First-principles data

* B20 nickel monosilicide: DFT-PBE bulk modulus K 180 GPa; vs measured: bulk modulus 161 GPa (powder, diamond anvil cell XRD at room temperature)
* orthorhombic Ni₄CoLa [Cmmm], double counting: fixed, kelvin: 600: PBEsol+DMFT at 600 K with a fixed double counting relative DMFT spectral weight of the magnetic ions at the poorer gap edge (taken as 0 for no gap or a gap set by a wide band) 0.0 %
* tetragonal BiBa₂SbI₂ [P4̄m2]: r2SCAN+rVV10 volumetric mass density 6.29 g/cm3, cohesive energy 3.63 eV per atom, DOS at the Fermi level 0.09 per eV per atom
* tetragonal AlAg [I4₁/amd]: DFT-r2SCAN density of states within about 0.2 eV of the Fermi energy 0.340 states/eV per atom, mean Fermi velocity ⟨v_F⟩ 10.34 10⁵ m/s, polarization-averaged intraband plasma energy 8.082 eV, Drude plasma frequency for light polarized in the basal plane 8.319 eV, Drude plasma energy ħω_p along the c axis 7.588 eV, product of resistivity and electron mean free path, averaged over directions 8.645 10⁻¹⁶ Ω m²
* orthorhombic SnCsIBr₂ [Pmc2₁]: G0W0 with spin-orbit coupling calculated VBM–CBM gap 1.9 eV; vs measured: SnCsIBr2 (alloy, Pm-3m): band gap 1.62 eV (diffuse reflectance)
* CuAlO2 with 50% CuGaO2, doped with 10^20.5 cm⁻³ Mg, grown at 950 °C with anion share 0.6 and copper share 1 and 10^−2 bar of hydrogen, annealed at 600 °C: r2SCAN (remark: hydrogen from H2 or its compound with the anion, whichever gives it the lower chemical potential; in holes, at the solubility limit) log10 doping limit (cm⁻³) 20.99
* NaInS2 [R-3m]: DFT-r2SCAN calculated minimum direct band gap 2.52 eV
* trigonal Al₂InP₂As [P3m1]: GFN1-xTB (tight binding) (remark: without LO-TO splitting) highest-frequency Γ mode without LO–TO splitting 413 cm⁻¹
* WMo3 [P2/m]: DFT-r2SCAN density of states within about 0.2 eV of the Fermi energy 0.522 states/eV per atom, mean Fermi velocity ⟨v_F⟩ 7.688 10⁵ m/s, modulus of rigidity (Hill average) 135.7 GPa, E_VRH 351.2 GPa, polarization-averaged intraband plasma energy 8.156 eV, product of resistivity and electron mean free path, averaged over directions 6.846 10⁻¹⁶ Ω m²
* LaY2B6C3 [R-3m]: r2SCAN with the coupling to phonons r2SCAN Sommerfeld coefficient 9.37 mJ/(mol K²)
* tetragonal BeLiN [P4/nmm]: DFT-r2SCAN (remark: without LO-TO splitting) highest-frequency Γ mode without LO–TO splitting 907 cm⁻¹
* triclinic ZrHfBr₂Cl₆ [P1]: PBE+D3(BJ) enthalpy of mixing ΔH_mix from the P2 end members HfZrCl₈ and HfZrBr₈ 1.226 meV/atom
* orthorhombic cesium strontium trifluoride [Pnma]: r2SCAN+rVV10 volumetric mass density 4.39 g/cm3, energy relative to the most stable decomposition products 21 meV/atom, cohesive energy 4.79 eV per atom
* monoclinic Pd₂Sm₂Ca [C2/m]: DFT-r2SCAN volumetric mass density 6.90 g/cm3, DOS at the Fermi level 0.73 per eV per atom
* rhombohedral sodium trichloride [R3̄m]: DFT-r2SCAN E_f -1.0 eV per atom
* ZnO [F-43m], +2.4% uniaxial strain along [110]: HSE06@PBE calculated VBM–CBM gap 2.4 eV; vs measured: unstrained ZnO (zinc blende, F-43m): band gap 3.27 eV